First-principles data

Formula & Symmetry & experiment & Method & Bulk modulus [GPa] \\
\hline
SrCaNI & P-6m2 & - & DFT-r2SCAN & 50 \\
TaW$_{3}$ & Immm & - & r2SCAN+rVV10 & 296 \\
Ga & Cmcm & Ga (pseudotetragonal, Cmce): bulk modulus = 56.9 GPa (273 K) & DFT-r2SCAN & 62 \\
Fe2PtNi & R-3m & - & DFT-PBEsol & 220 \\
ZnTi$_{4}$N$_{3}$ & P6$_{3}$/mmc & - & DFT-r2SCAN & 201 \\
zircon-type HoVO$_{4}$ & - & bulk modulus = 143 GPa (powder, high-pressure X-ray diffraction in argon) & revPBE+D3 & 136 \\
WRe2N & P3m1 & - & DFT-r2SCAN & 393 \\
BaSrSi & Pnma & - & DFT-r2SCAN & 29 \\
Li$_{5}$GaGe$_{2}$O$_{8}$ & P2$_{1}$ & - & DFT-r2SCAN & 80 \\
Mn$_{4}$Co$_{3}$Pt & P4/mmm & - & PET-OMat-S (machine-learned potential) & 204 \\
Ag$_{2}$GaAl & Pmm2 & - & DFT-r2SCAN & 95 \\
CsYLuF$_{7}$ & Amm2 & - & SevenNet-0 (machine-learned potential) & 65 \\